Fe5TiS8 in R-3m was studied in HSE06 hybrid DFT, where its band gap by HSE06 equals 0.42 eV.
Within HSE06 hybrid DFT, CaSnSe2 in R-3m is found to have a band gap by HSE06 of 1.44 eV.
Within HSE06 hybrid DFT, Cs2AgAs2O7 in Imm2 is found to have a band gap by HSE06 of 2.26 eV.
Within HSE06 hybrid DFT, SrFeO3 in C2/m is found to have a band gap by HSE06 of 1.40 eV. As measured, SrFeO3 (Pm-3m) has a band gap of 0.0 eV (film, ellipsometry).
NiOs2O6 in P-31c was studied in HSE06 hybrid DFT, where its band gap by HSE06 equals 1.29 eV.
Ba2AgO3 in Immm was studied in HSE06 hybrid DFT, where its band gap by HSE06 equals 1.25 eV.
FeV2Se4 in Cm was studied in HSE06 hybrid DFT, where its band gap by HSE06 equals 0.53 eV.
Within HSE06 hybrid DFT, Li4ZnIrO6 in C2 is found to have a band gap by HSE06 of 1.77 eV.
Within HSE06 hybrid DFT, Cs2Sn2O3 in R3m is found to have a band gap by HSE06 of 3.38 eV.
Within HSE06 hybrid DFT, ZnBe(SeCN)4 in P2_1 is found to have a band gap by HSE06 of 4.42 eV.
Within HSE06 hybrid DFT, Na2Fe2Se3S in C2 is found to have a band gap by HSE06 of 2.16 eV.
Within HSE06 hybrid DFT, LiCrTe2 in Fd-3m is found to have a band gap by HSE06 of 0.25 eV.
Within HSE06 hybrid DFT, Li2AlCrO4 in P2/c is found to have a band gap by HSE06 of 5.56 eV.